DFT results

With r2SCAN, we obtain for InLa2O2 [I4/mmm] an E_f of -2.66 eV per atom.

Calculations on Pb3Sn5Si2 [Cm] with r2SCAN yield an E_f of 0.18 eV per atom.

Calculations on GaPtBiO6 [P-31c] with r2SCAN yield an E_f of -1.12 eV per atom.

With r2SCANh, we obtain for UN [Fm-3m] an E_f of -1.67 eV per atom. Measurements on UN (Fm-3m) find a formation enthalpy of -69.5 kcal/mol (298 K).

With r2SCAN, we obtain for Zr13Sc3 [Amm2] an E_f of 0.00 eV per atom.

Calculations on Sr2Co2As2N [C2/m] with r2SCAN yield an E_f of -0.76 eV per atom.

Calculations on Ru11Si5 [Pm-3m] with LDA (remark: doubtful: it includes the strain energy of another functional's geometry) yield an E_f of -0.16 eV per atom.

With r2SCAN-L, we obtain for AuCu2InSn4 [P-3m1] (remark: doubtful: it includes the strain energy of another functional's geometry) an E_f of 0.02 eV per atom.

Calculations on IrGe [Pnma] with r2SCAN yield an E_f of -0.34 eV per atom. In the lab, IrGe (Pnma) shows a formation enthalpy of -66.2 kJ/mol (by direct synthesis calorimetry).

Calculations on monazite-type CaSO4 with r2SCAN+rVV10 yield an E_f of -2.42 eV per atom. When CaSO4 (Cmcm) is measured, the formation enthalpy is -1434.5 kJ/mol, or -2.4779 eV/atom (298 K, anhydrous).

Calculations on EuNa3F7 [Cm] with r2SCAN yield an E_f of -3.05 eV per atom.

Calculations on CdYb2Ge2 [P4/mbm] with r2SCAN yield an E_f of -0.67 eV per atom.

Calculations on rock salt InN [Fm-3m] with r2SCAN yield an E_f of 0.07 eV per atom. When InN (P63mc) is measured, the formation enthalpy is -4.2 kcal/mol (298 K).

Calculations on HgSnSe2 [R3m] with LDA (remark: doubtful: it includes the strain energy of another functional's geometry) yield an E_f of -0.16 eV per atom.

Calculations on Co3WTi4 [P4/mmm] with r2SCAN yield an E_f of -0.27 eV per atom.

With r2SCAN+rVV10, we obtain for Pb3P2S8 [P2_13] an E_f of -0.54 eV per atom.